{"formula": "F", "sg": "Cmce", "case": "at 6 GPa", "observed": "F2 (solid) at ambient pressure: density 1.9 g/cm³", "xc": "HSE06+D3", "unit-cell parameter a [angstrom]": 4.573, "cell length b [angstrom]": 3.096, "c [angstrom]": 6.276, "crystallographic density Dx [g cm⁻³]": 2.840, "average nearest-neighbor distance ⟨dNN⟩ [angstrom]": 1.386, "min. F–1NN distance [angstrom]": 1.386}
{"formula": "C4H8AgNO3S2", "sg": "P21/c, monoclinic", "xc": "r2SCAN+rVV10", "n-type DOS effective mass [m0]": 2.8, "effective DOS Nc (T = 300 K) [cm^-3]": 1.2e+20, "energy offset of the second conduction band from the first [eV]": 0.00, "effective hole mass [m0]": 3.1, "mdh* [m0]": 3.5, "valence-band effective DOS at 300 K [cm^-3]": 1.6e+20}
{"formula": "ZrAl3", "sg": "Pm-3m, cubic", "case": "at 12 GPa", "xc": "HISS", "frequency of the lowest Γ-point optical mode (negative values denote imaginary frequencies) [cm⁻¹]": 259.7}
{"formula": "antiperovskite Ba3SnO", "sg": "Pm-3m", "case": "-3% biaxial strain in the (001) plane", "observed": "unstrained Ba3SnO (Pm-3m): volume 32.34 Å³/atom (diffraction)", "xc": "BLYP", "V/N [Å^3/atom]": 33.5}
{"formula": "Ca2Pt7ZnP3", "sg": "I-4m2", "xc": "r²SCAN", "real part of the relative permittivity at 633 nm": -3.9, "imaginary permittivity ε″ at 633 nm": 20}
{"formula": "Fr3AmF8", "sg": "I4/mmm, tetragonal", "xc": "r²SCAN", "Vzz at the F nucleus [×10²¹ V/m²]": 9.32, "F quadrupolar asymmetry parameter ηQ": 0.03}
{"formula": "CaLa3Ag4", "sg": "P4/mmm, tetragonal", "xc": "r²SCAN", "unscreened plasma energy of the conduction electrons [eV]": 4.00, "lowest plasmon energy ħω_pl [eV]": 10.42, "localized surface plasmon resonance quality factor −ε1/ε2 at 633 nm": 0.27, "solar absorptance αs (opaque) [%]": 40, "VLT (10 nm film) [%]": 40, "hyperbolic window width [eV]": 0.00}
{"formula": "La3CoAl3Si2", "sg": "P-62m, hexagonal", "xc": "r²SCAN", "logarithmic volume derivative of the magnetic moment": 3.93, "bulk modulus B [GPa]": 74.1}
{"formula": "KTiTcS3", "sg": "P21/m, monoclinic", "xc": "r²SCAN", "calculated band gap [eV]": 0.00}
{"formula": "MnGa2Se4", "sg": "I-42m, tetragonal", "xc": "r²SCAN", "enthalpy of formation [eV per atom]": -0.78}
{"formula": "Sr4HfZr3O12", "sg": "P-1, triclinic", "xc": "r2SCAN shifted to the HSE06 gap", "static index of refraction (electronic only)": 1.98, "ε_inf": 3.90, "real part of the complex refractive index at 589 nm": 2.01, "long-wavelength birefringence": 0.010, "birefringence Δn at 589 nm": 0.011, "Abbe number": 40}
{"formula": "sphalerite-type CdSe", "case": "Ga at the Cd position, 1 in 16", "xc": "r²SCAN", "unit-cell parameter a [angstrom]": 6.130, "mean dopant–neighbour distance over the 4 closest atoms [angstrom]": 2.480, "per-atom volume change ΔV/V0 [%]": -0.177}